With HSE06 hybrid DFT, we obtain for trigonal LaZrCo2Ga2 (No. 164) a ΔHf of -0.32 eV per atom.
Calculations on tetragonal LaPd2GeP (No. 107) with r2SCAN meta-GGA yield an absorptive part of the interband relative permittivity at 0.5 eV of 17, an absorptive part of the interband relative permittivity at 0.75 eV of 29, an absorptive part of the interband relative permittivity at 1 eV of 22, an absorptive part of the interband relative permittivity at 1.25 eV of 16, an absorptive part of the interband relative permittivity at 1.5 eV of 14 and an absorptive part of the interband relative permittivity at 2 eV of 15.
Calculations on cubic Ni2InSn3 (No. 224) with DFT-LDA yield an electronic density of states near the Fermi level (within about 0.4 eV) of 0.359 states/eV per atom and a largest normal-mode wavenumber at the simulation cell's Brillouin-zone center of 204.7 cm⁻¹.
Calculations on AlB2-type TiB2 (No. 191) with vdW-DF2 yield a C33 of 401 GPa, a C44 of 225 GPa and a C66 of 266 GPa. In experiments on it, the C33 is 440 GPa (hexagonal, single crystal, 298 K), the C44 is 262.6 GPa (single crystal, 300 K) and the C66 is 302.7 GPa (resonant ultrasound spectroscopy).
With DD-RSH-CAM, we obtain for H_i in orthorhombic MgCd3O4 (No. 47) an E(0/+) - E_VBM of 2.08 eV and an E_CBM - E(0/+) of 0.00 eV.
Calculations on orthorhombic SmRhBi (No. 62) with r2SCAN meta-GGA yield an absorptive part of the interband relative permittivity at 3 eV of 14 and an absorptive part of the interband relative permittivity at 5 eV of 8.7.
Calculations on monoclinic Ti2V4Au3C3 (No. 15) with r2SCAN meta-GGA yield a ρλ product along the least favorable axis of 26.3 ×10⁻¹⁶ Ω m².
With r2SCAN meta-GGA, we obtain for the orthorhombic HfCrP(013) surface (No. 62) an electron work function of 3.93 eV.
Calculations on monoclinic ZrIBr (No. 11) with r2SCAN+rVV10 yield an E above hull of 31 meV/atom, a cohesive energy of 4.22 eV per atom, a ρ_calc of 5.71 g cm⁻³ and an E_form (SOC) of -1.240 eV per atom.
With r2SCAN meta-GGA, we obtain for hexagonal Sr3GaN3 (No. 176) a largest ωLO among the polar modes of 615 cm⁻¹.
Calculations on orthorhombic MgV4O10 (No. 25) with r2SCAN+U yield an effective hole mass parallel to a of 3.4 m_0 and a hole effective mass along b of 47 m_0.
Calculations on the trigonal CsMoTeO6(11-20) surface (No. 149) (10.7 Å film) with HSE06 hybrid DFT (remark: doubtful: the cells may differ in a second way, such as a distortion that only some of them made, so their differences needn't come from the stated change) yield a computed bandgap energy of 3.82 eV.
Calculations on BaPAs (P21/m) with BEEF-vdW yield an atomic volume of 28.3 Å³/atom.
With r2SCAN meta-GGA, we obtain for cubic Ca3Ga3Sn2O12 (No. 230) a ΔHf of -2.36 eV per atom.
Calculations on tetragonal Nb5Te4 (No. 87) (+0.5% biaxial strain in the (001) plane) with SOGGA11 yield an electronic density of states near the Fermi level (within about 0.2 eV) of 0.616 states/eV per atom.
With HSE06 hybrid DFT, we obtain for the triclinic Pt2Cu13(001) surface (No. 2) (10.9 Å film) (remark: doubtful: it includes the strain energy of another functional's geometry) a surface formation energy of 1.51 J/m².
With r2SCAN+U, we obtain for trigonal NaTlNiF6 (No. 163) an E above hull of 32 meV/atom, a ρ_calc of 5.36 g cm⁻³ and an E_form (SOC) of -2.316 eV per atom.
With HSE06 hybrid DFT, we obtain for F_O in tetragonal PrOBr (No. 129) (remark: further charges may be stable; 4f levels left out) an E(-/+) - E_VBM of 5.31 eV and an E_CBM - E(-/+) of 0.21 eV.
With r2SCAN+rVV10, we obtain for C10H10HgI2N4 (P-1) a mh* at 19° from [1−1−1] of 1.3 m_0, a mh* at 19° from [111] of 5.3 m_0 and a hole effective mass at 14° from the b axis of 40 m_0.
With r2SCAN meta-GGA, we obtain for orthorhombic Cs2LiCuH4 (No. 70) a ΔHf of -0.30 eV per atom.
With r2SCAN meta-GGA, we obtain for the monoclinic Sr6Ge2OS(11-1) surface (No. 14) a surface formation energy of 0.74 J/m².
Calculations on hexagonal ZrMn3B2 (No. 191) with r2SCAN meta-GGA yield a spontaneous magnetization of 0.98 T and a spin polarization at the Fermi level of -35 %.
With r2SCAN with HSE06 band edges, we obtain for a crystalline AuRu gate electrode on amorphous ZrO2 (remark: a learned potential made the glass; doubtful) a p-type Schottky barrier height of 3.164 eV.
Calculations on conduction electrons in orthorhombic LuIrSi (No. 62) with HSE06 + SOC yield a Seebeck coefficient at 600 K and a carrier concentration of 1e+18 cm⁻³ of -12 uV/K, a Seebeck coefficient at 600 K and a carrier concentration of 1e+19 cm⁻³ of -12 uV/K, a Seebeck coefficient at 600 K and a carrier concentration of 1e+20 cm⁻³ of -13 uV/K and a Seebeck coefficient at 600 K and a carrier concentration of 1e+21 cm⁻³ of -17 uV/K.
With HSE06 hybrid DFT, we obtain for a thin film exposing the (100) face of Ag3Sn (about 9 Å thick ({11-20} on the underlying hexagonal axes), with Cu for the outermost Ag) an electron work function of 4.33 eV.
Calculations on amorphous Sn64W20Al16 oxide with r2SCAN+rVV10 (remark: a learned potential made the glass) yield a density d of 6.13 g cm⁻³.
With HSE06 hybrid DFT, we obtain for V_O in cubic Ge(SeO3)2 (No. 205) an E(2-/-) - E_VBM of 4.75 eV and an E_CBM - E(2-/-) of 0.34 eV.
Calculations on rutile SnO2 (P42/mnm) (+2.4% biaxial strain in the (110) plane) with r2SCAN meta-GGA yield a minimum optical phonon frequency ω_min at the Γ point (imaginary modes negative) of 140.9 cm⁻¹, a directionally averaged lattice thermal conductivity κL at 300 K of 32.74 W/m-K, a lattice thermal conductivity perpendicular to the c axis at 300 K of 28.74 W/m-K, a c-axis component of the lattice thermal conductivity tensor at 300 K of 40.73 W/m-K and a direction-averaged lattice contribution to the thermal conductivity at 300 K with every element isotopically pure of 34.13 W/m-K. As measured, unstrained SnO2 (P42/mnm) has a thermal conductivity of 30.3 W/(m K) (ceramic, 311 K, 98% SnO2, bulk density 6.62 g/cm3). As measured, unstrained SnO2 (rutile, P42/mnm) has a thermal conductivity of 55 W/(m K) (in the basal plane). As measured, unstrained SnO2 (tetragonal, P42/mnm) has a thermal conductivity of 51.4 W/(m K) (single crystal, along c, 298 K, laser flash).
Calculations on Fm-3m Ir2P(100) on I4/mmm HfH2(101) with r2SCAN+rVV10 yield a closest atomic contact across the interface of 1.73 Å.
With SCAN, we obtain for hexagonal Zr2BiN (No. 194) a computed bandgap energy of 0.00 eV.
With r2SCAN meta-GGA, we obtain for monoclinic MgB2O4 (No. 15) a √⟨u²⟩ per Cartesian component for Mg at 0 K of 0.050 Å, a √⟨u²⟩ per Cartesian component for B at 0 K of 0.049 Å and a √⟨u²⟩ per Cartesian component for O at 0 K of 0.048 Å.
With r2SCAN meta-GGA, we obtain for monoclinic LiVO3 (No. 14) a B0 of 35 GPa.